Crystal; Space group; Method; Linear CTE α_avg (300 K) [ppm/K]; Heat-capacity-weighted average of the mode Grüneisen parameters at 300 K; Heat capacity at constant pressure (300 K) [J/(mol K)]; Third-law entropy at 298.15 K [J/(mol K)]; experimental value
Ti2HfB6; R-3m, no. 166; PBEsol; 4.714; 1.316; 136.08; 96.75; -
PtIr3; Pm-3m, no. 221; PBEsol; 6.710; 2.522; 100.84; 146.64; Pt0.25Ir0.75 (alloy, Fm-3m): linear thermal expansion coefficient = 7.38 10⁻⁶/K (295 to 378 K, push-rod dilatometry)